Simulation summary

1. Cr6PdGa4 (I4/mmm): DFT (r2SCAN) average volume per atom 13.7 Å^3/atom
2. LiRhTe2 (P-3m1): PET-MAD-S 1.6 (machine-learned potential) average volume per atom 21.6 Å^3/atom
3. Nb3Ru (Cmcm): PET-OMAD-S (machine-learned potential) average volume per atom 16.4 Å^3/atom
4. Nb2AuAl (I4/mmm): PET-MAD-S 1.6 (machine-learned potential) average volume per atom 16.7 Å^3/atom
5. BaSrF (P4/nmm): DFT (r2SCAN) average volume per atom 40.5 Å^3/atom
6. Ra2LuPuO6 (Fm-3m): DFT (r2SCAN) average volume per atom 16.5 Å^3/atom
7. TaTiRu2 (Pccm), periodic 2/2 multilayer: DFT (r2SCAN) average volume per atom 15.4 Å^3/atom
8. wurtzite LaN: DFT (r2SCAN) average volume per atom 21.9 Å^3/atom [measured: LaN (Fm-3m): volume 18.30 Å³/atom (diffraction)]
9. K5CuO4 (C2/m): r2SCAN+D3(BJ) average volume per atom 18.7 Å^3/atom
10. NbRhZn (P63/mmc): DFT (r2SCAN) average volume per atom 14.9 Å^3/atom
11. Pt6GaGe (I-42m), under biaxial strain of +0.8% in the (001) plane: DFT-PBEsol average volume per atom 15.0 Å^3/atom
12. Y2C3N6 (C2/m), uniaxially strained by +1% along [010]: hybrid DFT (HSE06) average volume per atom 12.8 Å^3/atom
13. Cd31SnSe24S8 (Cm): HSEsol average volume per atom 27.3 Å^3/atom
14. LaCo2Al (R-3m): HSE12s average volume per atom 21.7 Å^3/atom
15. PtAuO2 (P2/m): vdW-DF2 average volume per atom 16.0 Å^3/atom
16. Ti2NbO6 (I41/amd): DFT (r2SCAN) average volume per atom 12.0 Å^3/atom
17. Sr3B2S6 (C2/c): r2SCAN+rVV10 average volume per atom 23.0 Å^3/atom [measured: volume 23.05 Å³/atom (diffraction)]
18. ordered GaTe0.5Se0.5 (P-3m1): r2SCAN+D3(BJ) average volume per atom 27.4 Å^3/atom
19. Ca5MgAg6 (Immm): DFT (r2SCAN) average volume per atom 23.9 Å^3/atom
20. FeTe (P6_3/mmc): DFT-PBEsol average volume per atom 17.3 Å^3/atom [measured: volume 17.67 Å³/atom (diffraction)]
21. ordered RbAlSe1.5S0.5 (P1), external pressure of 2 GPa: hybrid DFT (HSE06) average volume per atom 28.6 Å^3/atom
22. CsEu2Cl5 (I4/mcm): r2SCAN+rVV10 average volume per atom 28.9 Å^3/atom
23. Ga5Au2SnSb (Imm2): PET-OMat-S (machine-learned potential) average volume per atom 23.0 Å^3/atom
24. Ti8MnWCo2 (C2/m): SevenNet-l3i5 (machine-learned potential) average volume per atom 14.8 Å^3/atom
25. Ta5MoN6 (P-62m): BEEF-vdW average volume per atom 10.9 Å^3/atom
26. ordered Ba0.5Sr0.5O2 (Cmmm): WC average volume per atom 15.0 Å^3/atom
27. BeCdO2 (I-42d), at 3 GPa: DFT-PBEsol average volume per atom 10.2 Å^3/atom
28. LaNiSb (P6_3/mmc): DFT (r2SCAN) average volume per atom 23.8 Å^3/atom
29. Bi2Cu5B4O14 (P-1): r2SCAN+U average volume per atom 11.9 Å^3/atom
30. HfTi2 (P6/mmm): DFT (r2SCAN) average volume per atom 19.1 Å^3/atom
31. TiNi4P2 (P4_2/mnm): DFT (r2SCAN) average volume per atom 11.5 Å^3/atom
32. Sr3Sb2O (Cmcm): r2SCAN+rVV10 average volume per atom 29.3 Å^3/atom